What is the atomic electron affinity of manganese? It is zero or negative, since the atom doesn't bind an extra electron. In the gas phase, iron has an atomic electron affinity of 0.15 eV as a free atom. In the gas phase, cobalt has an atomic electron affinity of 0.66 eV as a free atom. Tables give the atomic electron affinity of nickel as 1.16 eV.